{"formula": "delafossite CuFeO2", "sg": "R-3m", "experiment": "thermal conductivity 6 W/(m K) (304 K)", "xc": "Boltzmann equation in the hybrid HSE06", "remark": "without scattering by spins", "ratio of the best direction's lattice thermal conductivity to the worst's at 300 K by the Boltzmann equation in HSE06": 2.03, "lattice thermal conductivity in its worst direction at 300 K by the Boltzmann equation in HSE06 [W/(m K)]": 17.87, "mean lattice thermal conductivity at 300 K by the Boltzmann equation in HSE06 [W/(m K)]": 24.00}